compound & space group & system & theory & remark & result & experiment \\
\hline
chalcopyrite AgGaSe2 & I-42d & point defect Br_Se, sublattice concentration 1/16 & DFT-HSE06 & - & calculated largest E_g near the Fermi energy 1.238 eV; calculated occupied-unoccupied gap 0.000 eV & undoped AgGaSe2 (chalcopyrite, I-42d): band gap 1.82 eV \\
SiC2N4 & Pn-3m & - & TM & - & calculated largest E_g near the Fermi energy 4.447 eV; calculated occupied-unoccupied gap 4.447 eV & - \\
Ga3AlN4 & Pmm2 & point defect Si_N (next to 1 Al and 3 Ga), sublattice concentration 1/16 & r2SCAN+D3(BJ)-ATM & - & calculated largest E_g near the Fermi energy 0.486 eV; calculated occupied-unoccupied gap 0.327 eV & Ga3AlN4 (alloy, P63mc): band gap 3.95 eV (film, 106 nm, 300 K, spectroscopic ellipsometry) \\
Cs3MnI5 & I4/mcm & point defect v_I^{×} (next to 1 Mn), 36 atoms/cell & DFT-HSE06 & - & calculated largest E_g near the Fermi energy 2.939 eV; total spin magnetic moment of the cell 19 μ_B; largest atomic spin magnetic moment 4.599 μ_B & - \\
BiInSb2Te6 & - & point defect Br_Te (next to 1 In and 2 Sb) in a sheet, sublattice concentration 1/12 & MS2 & - & calculated largest E_g near the Fermi energy 0.456 eV; calculated occupied-unoccupied gap 0.000 eV & - \\
cotunnite HfO2 & Pnma & point defect Li_Hf, sublattice concentration 1/8 & DSH & - & calculated largest E_g near the Fermi energy 2.993 eV; calculated occupied-unoccupied gap 0.000 eV & undoped HfO2 (phase not stated): band gap 5.8 eV (approximate) \\
4H-Ge & - & point defect Ti_Ge (site 2 of 2), sublattice concentration 1/32 & HSEsol+SOC & - & calculated largest E_g near the Fermi energy 0.574 eV; calculated occupied-unoccupied gap 0.574 eV & - \\
Rb4KF5 & Immm & point defect v_F^{×} (site 2 of 3), 30 atoms/cell & sX-LDA & doubtful: a hybrid seldom loses a moment, so this one has probably kept a false state from its start & calculated largest E_g near the Fermi energy 6.720 eV; calculated occupied-unoccupied gap 0.000 eV; total spin magnetic moment of the cell 0.000 μ_B; largest atomic spin magnetic moment 0.000 μ_B & - \\
InGaP2 & Cm & point defect Sn_In (site 1 of 2), with 25% tin & DFT-r2SCAN & - & calculated largest E_g near the Fermi energy 0.841 eV; calculated occupied-unoccupied gap 0.000 eV & InGaP2 (phase not stated): band gap 1.83 eV (p-type layer in tandem cell) \\
stibnite Sb2S3 & Pnma & - & vdW-DF2 & - & calculated largest E_g near the Fermi energy 1.363 eV; calculated occupied-unoccupied gap 1.363 eV & band gap 1.7 eV (antimonite) \\
In3AsS3 & P1 & point defect Ge_As, sublattice concentration 1/4 & DFT-r2SCAN & - & calculated largest E_g near the Fermi energy 0.507 eV; calculated occupied-unoccupied gap 0.000 eV & - \\
Ba3Hf2O7 & I4/mmm & - & DD-PBE0 & - & calculated largest E_g near the Fermi energy 5.647 eV; calculated occupied-unoccupied gap 5.647 eV & - \\